orthorhombic PdSn by DFT-r2SCAN → length of lattice vector a 6.095 Å, unit-cell edge length b 3.935 Å, unit-cell parameter c 6.488 Å, D$_{calc}$ 9.610 g/cm^3, ⟨d$_{NN}$⟩ 2.663 Å, average distance d$_{avg}$ from Sn to the 6 nearest atoms 2.738 Å; vs expt.: a = 6.13, b = 3.87, c = 6.32 Å (diffraction, on the paper's own axes)
thenardite-type cadmium orthosilicate by DFT-HSE06 → length of lattice vector a 6.049 Å, unit-cell edge length b 9.883 Å, unit-cell parameter c 11.807 Å; vs expt.: a = 6.011 Å (single crystal, single-crystal X-ray diffraction, on the paper's own axes)
Ba$_{2}$ZnSi$_{3}$ (Fmmm, orthorhombic) by DFT-r2SCAN → length of lattice vector a 8.352 Å, unit-cell edge length b 10.27 Å, unit-cell parameter c 14.47 Å
Zn3HgW2O8 (P1), +2.4% uniaxial strain along [001] by DFT-r2SCAN → length of lattice vector a 4.782 Å, unit-cell edge length b 6.712 Å, unit-cell parameter c 7.154 Å, D$_{calc}$ 7.487 g/cm^3, ⟨d$_{NN}$⟩ 1.900 Å, min. Hg–1NN distance 2.354 Å
CaAgSb (Pnma, orthorhombic), (001) plane strained biaxially by +0.5% by DFT-HSE06 → length of lattice vector a 7.765 Å, unit-cell edge length b 4.625 Å, unit-cell parameter c 8.463 Å, D$_{calc}$ 5.894 g/cm^3, ⟨d$_{NN}$⟩ 2.978 Å, min. Sb–1NN distance 2.870 Å; vs expt.: CaAgSb (Pnma): a = 7.708, b = 4.59, c = 8.393 Å (diffraction, on the paper's own axes)
Nb2RuIrO8 (Imm2) by DFT-r2SCAN → length of lattice vector a 6.788 Å, unit-cell edge length b 6.796 Å, unit-cell parameter c 5.883 Å, D$_{calc}$ 7.429 g/cm^3, ⟨d$_{NN}$⟩ 1.969 Å
Zr$_{2}$Zn$_{2}$GaAl (P-6m2, hexagonal) by DFT-r2SCAN → length of lattice vector a 4.293 Å, unit-cell parameter c 6.483 Å, D$_{calc}$ 6.579 g/cm^3, ⟨d$_{NN}$⟩ 2.639 Å
LaPdMnGe$_{2}$ (I-4m2, tetragonal) by DFT-r2SCAN → length of lattice vector a 4.283 Å, unit-cell parameter c 10.66 Å, D$_{calc}$ 7.565 g/cm^3, ⟨d$_{NN}$⟩ 2.695 Å, min. Mn–1NN distance 2.557 Å, longest Mn bond length in the first coordination shell 2.557 Å
GaAlBSb$_{3}$ (Imm2, orthorhombic) by DFT-r2SCAN → length of lattice vector a 4.105 Å, unit-cell edge length b 4.122 Å, unit-cell parameter c 17.92 Å, D$_{calc}$ 5.179 g/cm^3, ⟨d$_{NN}$⟩ 2.506 Å, average distance d$_{avg}$ from Sb to the 4 nearest atoms 2.546 Å
Hf$_{2}$VIn (P4/mmm, tetragonal) by DFT-r2SCAN → length of lattice vector a 3.388 Å, unit-cell parameter c 6.839 Å, D$_{calc}$ 11.06 g/cm^3, ⟨d$_{NN}$⟩ 2.891 Å
Ti$_{3}$Co$_{7}$ (C2/m, monoclinic) by DFT-r2SCAN → length of lattice vector a 13.06 Å, unit-cell edge length b 3.603 Å, unit-cell parameter c 5.014 Å, D$_{calc}$ 8.062 g/cm^3, ⟨d$_{NN}$⟩ 2.444 Å, conventional unit-cell parameter β 103.8 °
Hg$_{3}$AsS$_{4}$Br (P6$_{3}$mc, hexagonal) by HSEsol → length of lattice vector a 7.415 Å, unit-cell parameter c 9.437 Å; vs expt.: a = 7.437, c = 9.347 Å (single crystal, 293 K, single-crystal X-ray diffraction)